Calculated properties

DFT (r2SCAN) run on CaRu₂As₂ in I4/mmm, #139, (1 0 0) surface plane, 8.3-Å-thick slab finished: electronic density of states near the Fermi level (within about 0.2 eV) = 0.524 states/eV per atom
DFT (r2SCAN) run on CuMgSbSe₃ in P2₁/m, #11 finished: CIELAB lightness L* = 71, a* (CIELAB colour) = -3, b* (CIELAB color) = -4, chroma in the CIE L*a*b* colour space = 5
rMS-RPBEl run on PtSn in Pnma finished: volume per atom = 19.4 A^3/atom; vs lab value: PtSn (P63/mmc): volume = 19.91 Å³/atom (diffraction)
DFT (r2SCAN) run on ordered Mg₀.₂₅Cd₀.₇₅SeO₃ in P-1, #2 finished: E_hull = 0.0 meV/atom, atomization energy per atom = 3.75 eV/atom, ρ = 4.90 g cm⁻³
DFT (r2SCAN) run on CaYSi4 in Immm finished: Ca 3d contribution to N(EF) in states per eV per Ca atom = 0.28, Y 4d contribution to N(EF) in states per eV per Y atom = 0.54, Si 3p contribution to N(EF) in states per eV per Si atom = 0.27
DFT (r2SCAN) run on HfTiZn in P4/nmm, #129 finished: worst-axis ρ0λ = 20.2 ×10⁻¹⁶ Ω m²
hybrid DFT (HSE06) run on BiGa₂Te₄ in I4/m, #87 finished: maximum magnitude of the atomic-sphere moment μ(Bi) = 0.43 μ_B
r2SCAN+rVV10 run on C30H28Co2N6O10 in P-1, (100) surface, ending in H (out of CH2) over HO (out of C2H3O), O, H (out of CoHO), CoO (out of CoHO), CH, H, CHNO, CN, CH, C2H2 (out of C2H3O), C, C, CHNO, CH2, CH (out of CH2) and 2 C finished: depth of empty surface states below the conduction band minimum = 0.29 eV, average surface stress (fxx + fyy)/2 (positive in tension) = 0.0 N/m